Computed values

CdPtSbO6 (space group P-31c, No. 163)
functional: r²SCAN
net spin moment: 0.11 μB per atom

Ti2O3 (titanium sesquioxide) (space group Fddd, No. 70)
functional: r2SCAN+U
formation energy per atom: -3.07 eV atom⁻¹
expt.: Ti2O3 (R-3c): formation enthalpy = -1521 kJ/mol (298 K, Kubaschewski thermochemical tables)

Cs4Au3As (space group Pmm2, No. 25)
functional: r²SCAN
shortest Au–As bond length: 2.51 angstrom
closest Au–Au contact distance: 2.84 angstrom
shortest Cs–Au bond length: 3.50 angstrom
shortest Cs–As bond length: 3.55 angstrom

Sr2Au3Pb (space group R-3m, No. 166), cell parameters taken from Sr2Au3Ge
functional: HISS
remark: doubtful
density of states within about 0.2 eV of the Fermi energy: 0.341 states/eV per atom

Ca2IrInN (space group P4/mmm)
functional: r²SCAN
N(EF) with SOC: 0.53 per eV per atom

ZrIr3(100) [Pm-3m]/Si(100) [Fd-3m] contact
functional: r2SCAN+rVV10 with HSE06 band edges
remark: this method failed a lab check: a barrier's change between two metals on one substrate
n-type SBH: 0.53 eV
p-type SBH: 0.59 eV

trirutile nickel tantalate, (110) surface plane, terminated by 2 O, with O beneath
functional: r2SCAN+U
shift of the outer O atoms toward the vacuum, relative to the slab midplane: -0.04 angstrom

Y2PdTe (space group Cmcm, No. 63)
functional: r2SCAN+rVV10
ε″ (interband, 0.5 eV): 51
ε″ (interband, 0.75 eV): 20
ε″ (interband, 1 eV): 16
ε″ (interband, 1.25 eV): 12
ε″ (interband, 1.5 eV): 9.5
ε″ (interband, 2 eV): 9.3

Ti8NbVCo2 (space group I4/mmm, No. 139)
functional: PET-OMat-S (machine-learned potential)
remark: doubtful: it relaxed to a cell whose proportions differ from the given one's by over 8%
bulk modulus: 123 GPa

Ni2TiSi (space group P63/mmc, No. 194)
functional: r²SCAN
real part of the relative permittivity at 633 nm: 17
optical dielectric constant (imaginary part, 633 nm): 18

Bi7Cd16GaSb8O48 (space group R3, No. 146)
functional: r2SCANh
calculated bandgap energy: 3.06 eV

Mg2Sc6C (space group Fm-3m, No. 225), neutral Mg vacancy, periodic cell with 36 atoms
functional: TM
remark: doubtful: the average over energy may be far from the value at the Fermi level itself, and can even change the other way
density of states within about 0.4 eV of the Fermi energy: 1.120 states/eV per atom

Bi2OSe2 (space group Ibam, No. 72)
functional: r2SCAN shifted to the HSE06 gap
calculated optical absorption onset relative to Eg: 0.14 eV
direct absorption onset at α = 10 μm⁻¹: 2.09 eV
589 nm absorption coefficient due to k-conserving transitions: 12 per μm
theoretical maximum power conversion efficiency of a 0.5 μm thick solar cell from direct absorption: 24.7 %

monoclinic Cu2SiS3, F on the S site, 4a (0.38, 0.24, 0.62), allowed μi giving the lowest defect ΔHf
functional: r2SCAN with HSE06 band edges
formation energy in the +1 charge state with the Fermi level at the valence band maximum: 0.52 eV
formation energy in the -1 charge state with the Fermi level at the valence band maximum: 3.13 eV

Tl2CdCoF6 (space group R-3m)
functional: r2SCAN+U
E_above_hull: 0.0 meV per atom
mass density: 7.42 g/cm³
E_form (SOC): -2.205 eV atom⁻¹

ordered Mg0.5Hg0.5S (space group Pna21, No. 33)
functional: r²SCAN
rigidity modulus: 17.4 GPa
Young's modulus: 47.6 GPa
Poisson's ratio (μ): 0.37
mass density: 4.95 g/cm³
B: 58.8 GPa
universal anisotropy index A^U: 0.20